DFT results

crystal	space group	case	functional	remark	result	experiment
In3GaPAs3	P3m1	+1.5% biaxial strain in the (0001) plane, other dimensions held	r2SCAN	doubtful: the gap is so narrow that the bands may be crossed or inverted	calculated smallest direct gap 0.081 eV	-
CsAuHgTe2	Cmme	-	r2SCAN	-	formation energy -0.57 eV/atom	-
ZnAl₁₀O₁₆	R3m	Si-for-Al substitution (Si_Al), site 3a at 0 0 0.31	HSE06	further charges may be stable	transition level above valence band (+1/0) 6.33 eV; transition level below conduction band (+1/0) 0.08 eV	-
α-manganese telluride	-	-	r2SCAN	-	formation energy -0.56 eV/atom	formation enthalpy -109 kJ/mol (at 298 K, from electromotive forces at 300–450 K)
Ruddlesden-Popper Ba2ZrO4	I4/mmm	self-trapped hole	r2SCAN	-	trapping energy 0.50 eV; level above valence band 1.52 eV; distortion energy 1.02 eV; hopping barrier 0.09 eV	-
Mg2CoZn2Cu	C2/m	-	r2SCAN-L	-	calculated band gap 0.00 eV	-
bismuthinite (Bi2S3)	Pnma	at 300 K	r2SCAN+rVV10	-	lattice thermal conductivity 1.4 W/(m K); isotopically pure lattice thermal conductivity 1.4 W/(m K); lattice thermal conductivity in 100 nm grains 1.1 W/(m K); lattice thermal diffusivity 0.88 mm²/s; isochoric heat capacity 1.56 MJ/(m³ K); heat capacity weighted anharmonic linewidth percent of frequency 4.2	thermal conductivity 0.8 W/(m K) (undoped bulk)
primitive tetragonal YRh₄B₄	-	-	r2SCAN	-	superconducting temperature at other mu star (0.10) 16 K; superconducting temperature at other mu star (0.16) 11 K	-
double perovskite La₂NiIrO₆	-	-	r2SCAN+U	-	formation energy -2.49 eV/atom	-
AgNi₂RuO₆	R3	-	r2SCAN+U	without LO-TO splitting	highest zone-center phonon 605 cm-1	-
SrCrFeP₂	I4̄m2	-	r2SCAN	-	spin polarisation at Fermi level 100 %	-
BaInGa₃	I4mm	-	r2SCAN	-	states at the Fermi level 0.30 per eV per atom	-